Calculated properties

Compound  Space group  Case  expt.  Functional  Remark  Result
CSe2  Pa-3  at 0.5 GPa  -  DFT (LDA)  -  directionally averaged hole effective mass (harmonic mean) 0.790 m_0
C10H22CoN4O16P4  P-1  -  -  r²SCAN+U+rVV10  -  avg. spin mag. moment per Co (own + induced) 3 Bohr magnetons
ZnCsI3  Cmc21  at 6 GPa  -  DFT-PBEsol  -  lowest zone-center optical phonon frequency (negative if imaginary) 16.87 1/cm; mean high-frequency relative permittivity 5.200; directionally averaged long-wavelength refractive index 2.280
AlNb  P-6m2  -  -  DFT-r2SCAN  without LO-TO splitting  ω_max(Γ) 341 1/cm
CrYO4F  C2/m  -  -  DFT-r2SCAN  -  EFG Vzz (F) 3.09 ×10²¹ V/m²; ηQ(F) 0.45
Tl2Pt2O7  Fd-3m  -  -  HSE06 + spin-orbit coupling  -  S (undoped, τ ∝ 1/DOS, 900 K) -916 μV K⁻¹
glassy aluminum-yttrium (90 at.% Al and 10 at.% Y)  -  -  -  DFT-r2SCAN  a learned potential made the glass; some cells are partly ordered  mass per unit volume 3.05 g/cm^3
ordered Mg2.5Zn0.5RhIn  P4/mbm  -  -  DFT-r2SCAN  -  Rh 4d partial density of states at the Fermi level per eV per Rh atom 0.54; Zn 3d partial density of states at the Fermi level per eV per Zn atom 0.005; In 5s partial density of states at the Fermi level per eV per In atom 0.087; In 5p partial density of states at the Fermi level per eV per In atom 0.60
Ga2BiS4  P4/nnc  (1 0 1)-oriented surface, top layer a half layer of S, then a half layer of Ga, a half layer of S, S, Ga, S and Bi, from the bulk band edges  -  DFT-HSE06  -  VBM depth below vacuum 6.83 eV
PdSe  P42/mmc  -  -  DFT-r2SCAN  -  real part of the dielectric function at 633 nm 7.7; dielectric loss factor ε″ at 633 nm wavelength 22
Y4Sr3O9  R3  -  -  DFT-r2SCAN  doubtful  directionally averaged hole effective mass (harmonic mean) 1.854 m_0
BiCaO3  R3  -  -  DFT-r2SCAN  -  minimum bismuth–oxygen bond distance d_min 2.09 Å; minimum calcium–oxygen bond distance d_min 2.32 Å
B2 HoRh(111) covered by fcc platinum(111)  -  -  -  r²SCAN+rVV10  -  work of separation W_sep 4.06 J/m^2; d_min (film–substrate) 2.68 Å; junction contact potential 1.87 eV
HoTaO4  C2/c  Ta on Ho's site, in the growth that favours it most  -  r²SCAN with HSE06 band edges  further charges may be stable  defect formation enthalpy with the Fermi energy at midgap -1.15 eV
SnAgNi2  Cmcm  -  -  rSCAN  -  D(E) averaged from about 0.2 eV below to about 0.2 eV above EF 0.521 states/eV per atom
Cu2CaO3  Pmmn  (1 1 0)-oriented surface, top layer a half layer of O, then Cu, O and Ca, from the bulk band edges  -  DFT-r2SCAN  -  CBM depth below vacuum 4.39 eV
SnSr2Te4  Ama2  -  -  r²SCAN+rVV10  -  centroid of the occupied Te 5p PDOS (E_VBM = 0) -1.59 eV
YbPuRu2  R-3m  -  -  DFT-r2SCAN  -  mean interband ε″ (800–2500 nm) 37
Cu5Ca  F-43m  on the lattice of LaCu5  -  WC  -  theoretical band-gap energy 0.00 eV
Ni2Ge3O8  C2/m  -  -  r²SCAN+U  -  maximum on-site magnetic moment 1.68 Bohr magnetons; μ_0M_s 0.00 T; energy gain of the FM state over the most stable alternative spin configuration -2 meV per magnetic atom
tetragonal zinc silicon arsenide (110) covered by tetragonal barium peroxide (001), fit 2  -  -  -  r²SCAN+rVV10  -  work of separation W_sep 0.683 J/m^2; d_min (film–substrate) 1.58 Å; interface dipole potential -0.647 eV
1L-MoSe2 in contact with zinc(0001)  -  -  -  r²SCAN+rVV10  -  ideal work of separation (unrelaxed) 0.447 J/m^2; interface distance d 3.213 Å; WF of the contact 4.309 eV; change in E_vac after adding the 2D layer 0.126 eV
Sn2Te3  P-3m1  -  -  rVV10  -  theoretical density 6.155 g/cm^3; ⟨dNN⟩ 3.072 Å; unit-cell edge length a 4.355 Å; cell length c 10.19 Å; Te-site bond distance averaged over the first neighbor shell 3.126 Å
GaAs  -  -  volume = 22.59 Å³/atom (diffraction)  DFT-HSE06  -  average volume per atom 22.9 Å3/atom